{"compound": "YGaN2", "space_group": "P3m1, No. 156", "method": "LDA", "formation energy per atom [eV atom⁻¹]": -1.10}
{"compound": "2H-SiC", "space_group": "P63mc", "system": "+0.8% biaxial strain in the (11-20) plane", "method": "GGA-PBEsol", "B0 [GPa]": 211, "measured": "unstrained SiC (phase not stated): bulk modulus = 214 GPa (ceramic, armour-grade tile, density 3.152 g/cm3, ultrasonic)"}
{"compound": "B3N2P", "space_group": "I-4m2, No. 119", "system": "+2% equibiaxial strain in (100)", "method": "GFN1-xTB (tight binding)", "atomic volume [Å³ per atom]": 8.1}
{"compound": "TiS2", "system": "sheet, two layers, turned 180°, S over Ti", "method": "vdW-DF-cx", "interlayer binding energy Eb of the two sheets [J/m^2]": 0.382}
{"compound": "ZnB2S4", "space_group": "I-4", "method": "HSE", "calculated minimum direct band gap [eV]": 3.70}
{"compound": "ordered Mg0.5Zn0.5O", "space_group": "P4/mmm, No. 123", "method": "PET-OMAD-S (machine-learned potential)", "B0 [GPa]": 176}
{"compound": "ilmenite-type magnesium metasilicate", "method": "HSE", "electronic part of the relative permittivity (εel)": 2.97, "min ω_opt(Γ) [cm^-1]": 286, "highest Γ-point phonon frequency including LO–TO splitting [cm^-1]": 960, "measured": "MgSiO3 (Pbca): electronic permittivity = 2.66 (along c, 60 K, polarised infrared reflectance)"}
{"compound": "ScOAt", "space_group": "Pmmn", "method": "r²SCAN+D4", "atomic volume [Å³ per atom]": 24.3}